Computed values

Compound & Symmetry & System & Theory & Remark & Result & experimental value \\
\hline
MgO2 & Pa-3, #205 & - & optB88-vdW & without LO-TO splitting & highest zone-center phonon 852 cm-1 & - \\
GeSi7 & Pmm2, #25 & ε_[001] = +2%, uniaxial & Tersoff (force field) & - & energy relative to the unstrained cell 2.393 meV/atom; uniaxial stress, positive in tension 1.908 GPa & - \\
CoNa2H2F8 & C2/m, #12 & - & r2SCAN+U & - & hole mass (at 17° from c) 7.5 m_e; hole mass (at 17° from the normal to the bc plane) 16 m_e; hole mass (along b) 16 m_e & - \\
Ca2GaAlO5 & Ima2 & - & r²SCAN & - & shear modulus 77.5 GPa; Young's modulus 198 GPa; Poisson ratio 0.28; density 4.11 g/cm³; hydrostatic bulk modulus 149 GPa; universal anisotropy index 0.54 & - \\
MoVNb2 & P4/mmm, #123 & - & HSE12s & - & lowest optical phonon at the zone centre (negative if imaginary) 87.96 cm⁻¹ & - \\
pentatungsten trisilicide/silicon(111) interface, with H segregated at the interface & - & - & r²SCAN & - & interface energy 1.33 J/m² & - \\
SnIn4Sb & P4/mmm, #123 & - & HSE & - & volume 27.0 Å³/atom & - \\
Rb3KI4 & Cmmm & - & SOGGA11-X & - & calculated smallest direct gap 6.147 eV & - \\
InYBr6 & C2, #5 & - & r2SCAN+rVV10 & - & exfoliation energy 10.9 meV/Å²; exfoliation energy 56 meV/atom; layer ionisation energy 7.77 eV; layer electron affinity 4.33 eV; layer thickness between outermost nuclei 3.15 Å & - \\
VCuLi2Se2S2 & Cmm2, #35 & temperature: 300 & r²SCAN & - & lattice thermal conductivity along c at 300 K by the Boltzmann equation in r2SCAN 9.74 W/(m K) & - \\
Cu2V2O7 & Fdd2 & - & r2SCAN+U & - & volume 12.8 Å³/atom & volume 12.71 Å³/atom (diffraction) \\
TaW3Se6Te2 & Pmm2 & Bi substituting for Se (site 1 of 3), 8.33% Bi & rVV10 & - & density of states within about 0.4 eV of the Fermi level 0.482 states/eV per atom & - \\